monoclinic Ba₂P₂Se₆ (space group P2₁/c) by HSE06 -> computed band gap 3.13 eV
hexagonal TiPdSn (space group P6₃/mmc) by HSE06 -> computed band gap 0.00 eV
rhombohedral Ga₃Al₂P₂Bi₃ (space group R3m), at the lattice parameters of Ga₃Al₂P₂Sb₃ by HSE12s+SOC -> computed band gap 0.00 eV
cassiterite (SnO₂) by DD-r2SCANH -> computed band gap 3.86 eV; vs measured: band gap = 3.8 eV (rutile, powder, UV-vis-NIR diffuse reflectance)
rhombohedral ordered Rb₀.₅K₀.₅VCl₄ (space group R-3) by HSE06 -> computed band gap 3.58 eV
tetragonal Cs₂CaYbAs₂ (space group P-4m2) by HSE06 -> computed band gap 1.58 eV
triclinic ordered ZnSn₀.₅Ge₀.₅As₀.₅Sb₁.₅ (space group P1) by HSE06 -> computed band gap 0.44 eV
rhombohedral Bi₆MoO₁₂ (space group R-3) by DD-RSH-CAM with spin-orbit coupling -> computed band gap 2.90 eV